Computed values

FeGaLa$_2$O$_6$ (space group R$\bar{3}$, #148)
functional: r²SCAN
maximum on-site magnetic moment: 3.89 μ_B
net magnetization: 0.00 T
energy of the lowest non-ferromagnetic order relative to the ferromagnetic state: -31 meV per magnetic atom

CrF$_8$H$_2$Na$_2$ (space group C2/m, #12)
functional: r2SCAN+U
remark: the magnetic order is undecided
maximum on-site magnetic moment: 1.63 μ_B
net magnetization: 0.17 T
energy of the lowest non-ferromagnetic order relative to the ferromagnetic state: 0.0 meV per magnetic atom

B$_2$CrO$_4$ (space group I$\bar{4}$, #82)
functional: r2SCAN+U
remark: the magnetic order is undecided
maximum on-site magnetic moment: 3.19 μ_B
net magnetization: 0.77 T
energy of the lowest non-ferromagnetic order relative to the ferromagnetic state: 0.0 meV per magnetic atom

Cu$_2$Ge$_2$U (space group I4/mmm, #139)
functional: r²SCAN
maximum on-site magnetic moment: 2.52 μ_B
net magnetization: 0.00 T
absolute value of the spin polarization at E$_F$: 0.0 %
energy of the lowest non-ferromagnetic order relative to the ferromagnetic state: -8 meV per magnetic atom
lab value: ordered moment 1.6 μB (ThCr2Si2 type, for U), saturation moment per atom 0.176 μB

FrFeCoAs2 (space group P4/nmm)
functional: PBE
maximum on-site magnetic moment: 1.74 μ_B
net magnetization: 0.00 T
absolute value of the spin polarization at E$_F$: 0.0 %
energy of the lowest non-ferromagnetic order relative to the ferromagnetic state: -40 meV per magnetic atom

BaCl$_5$Mn (space group Pmmm, #47)
functional: r2SCAN+U
maximum on-site magnetic moment: 3.75 μ_B
net magnetization: 0.00 T
energy of the lowest non-ferromagnetic order relative to the ferromagnetic state: -65 meV per magnetic atom

MnPdSiSr$_2$ (space group Cmcm, #63)
functional: r²SCAN
maximum on-site magnetic moment: 3.84 μ_B
net magnetization: 0.00 T
absolute value of the spin polarization at E$_F$: 0.0 %
energy of the lowest non-ferromagnetic order relative to the ferromagnetic state: -228 meV per magnetic atom

LaMnO$_3$ (lanthanum manganite) (space group Imma, #74)
functional: r2SCAN+U
maximum on-site magnetic moment: 3.73 μ_B
net magnetization: 0.77 T
absolute value of the spin polarization at E$_F$: 100 %
energy of the lowest non-ferromagnetic order relative to the ferromagnetic state: 94 meV per magnetic atom
lab value: LaMnO3 (orthorhombic, Pnma): ordered moment 3.7 μB (for Mn, 4.2 K)

CaMn$_3$Te$_4$ (space group Fdd2, #43)
functional: r2SCAN+rVV10
maximum on-site magnetic moment: 4.42 μ_B
net magnetization: 0.00 T
energy of the lowest non-ferromagnetic order relative to the ferromagnetic state: -91 meV per magnetic atom

ORbTe$_2$Ti$_2$ (space group P4/mmm, #123)
functional: r2SCAN+rVV10
maximum on-site magnetic moment: 0.65 μ_B
net magnetization: 0.00 T
absolute value of the spin polarization at E$_F$: 0.0 %
energy of the lowest non-ferromagnetic order relative to the ferromagnetic state: -43 meV per magnetic atom

Br$_6$RuTc (space group P$\bar{3}$1m, #162)
functional: r2SCAN+rVV10
maximum on-site magnetic moment: 1.92 μ_B
net magnetization: 0.00 T
energy of the lowest non-ferromagnetic order relative to the ferromagnetic state: -52 meV per magnetic atom

LiMn$_2$P$_3$Zn$_2$ (space group Imm2, #44)
functional: r2SCAN+rVV10
maximum on-site magnetic moment: 3.72 μ_B
net magnetization: 0.00 T
energy of the lowest non-ferromagnetic order relative to the ferromagnetic state: -513 meV per magnetic atom

FeO$_5$Sr$_4$ (space group Pmmm, #47)
functional: r2SCAN+U
maximum on-site magnetic moment: 3.30 μ_B
net magnetization: 0.00 T
energy of the lowest non-ferromagnetic order relative to the ferromagnetic state: -116 meV per magnetic atom

AuCl$_6$V (space group P$\bar{1}$, #2)
functional: r2SCAN+rVV10
maximum on-site magnetic moment: 1.03 μ_B
net magnetization: 0.00 T
energy of the lowest non-ferromagnetic order relative to the ferromagnetic state: -300 meV per magnetic atom

B$_3$C$_2$Gd$_2$ (space group Cmmm, #65)
functional: r²SCAN
maximum on-site magnetic moment: 6.99 μ_B
net magnetization: 0.00 T
absolute value of the spin polarization at E$_F$: 0.0 %
energy of the lowest non-ferromagnetic order relative to the ferromagnetic state: -4 meV per magnetic atom

Gd2Sb (space group I4/mmm)
functional: r²SCAN
maximum on-site magnetic moment: 7.64 μ_B
net magnetization: 2.14 T
absolute value of the spin polarization at E$_F$: 13 %
energy of the lowest non-ferromagnetic order relative to the ferromagnetic state: 70 meV per magnetic atom

FeNi$_2$O$_6$Sb (space group R3, #146)
functional: r2SCAN+U
maximum on-site magnetic moment: 3.95 μ_B
net magnetization: 0.55 T
energy of the lowest non-ferromagnetic order relative to the ferromagnetic state: -41.2 meV per magnetic atom

Br$_2$Cl$_2$KMn (space group R$\bar{3}$, #148)
functional: PBE
maximum on-site magnetic moment: 3.50 μ_B
net magnetization: 0.25 T
energy of the lowest non-ferromagnetic order relative to the ferromagnetic state: 13 meV per magnetic atom

cubic perovskite strontium ferrate(IV) (space group Pm$\bar{3}$m, #221)
functional: r2SCAN+U
maximum on-site magnetic moment: 3.50 μ_B
absolute value of the spin polarization at E$_F$: 97 %
lab value: ordered moment 2.96 μB (for Fe, at 2 K, by neutron diffraction, on a single crystal)

CrPt$_3$ (space group P6$_3$/mmc, #194)
functional: r²SCAN
maximum on-site magnetic moment: 3.19 μ_B
net magnetization: 0.00 T
absolute value of the spin polarization at E$_F$: 0.0 %
energy of the lowest non-ferromagnetic order relative to the ferromagnetic state: -53 meV per magnetic atom
lab value: CrPt3 (Pm-3m): ordered moment 2.22 μB (for Cr, 300 K, ordered alloy), net moment 0.63 μB/atom (from the magnetisation, on an annealed alloy)

gamma′-Fe4N (space group Pm-3m)
functional: r²SCAN
maximum on-site magnetic moment: 3.12 μ_B
net magnetization: 2.33 T
absolute value of the spin polarization at E$_F$: 60 %
energy of the lowest non-ferromagnetic order relative to the ferromagnetic state: 113 meV per magnetic atom
lab value: ordered moment 2 μB (for Fe, face-centre site next to N, approximate), saturation magnetisation 1.81 T (γ′, antiperovskite, 298 K)

Cr$_2$Cs$_2$Se$_3$ (space group P2$_1$/m, #11)
functional: PBE
maximum on-site magnetic moment: 3.03 μ_B
net magnetization: 0.00 T
energy of the lowest non-ferromagnetic order relative to the ferromagnetic state: -269 meV per magnetic atom

Mn2HF3 (space group Cc)
functional: r2SCAN+U
maximum on-site magnetic moment: 4.05 μ_B
net magnetization: 0.00 T
energy of the lowest non-ferromagnetic order relative to the ferromagnetic state: -30 meV per magnetic atom

GaMn$_2$NaO$_4$ (space group Pmn2$_1$, #31)
functional: r²SCAN
maximum on-site magnetic moment: 3.94 μ_B
net magnetization: 0.00 T
energy of the lowest non-ferromagnetic order relative to the ferromagnetic state: -103 meV per magnetic atom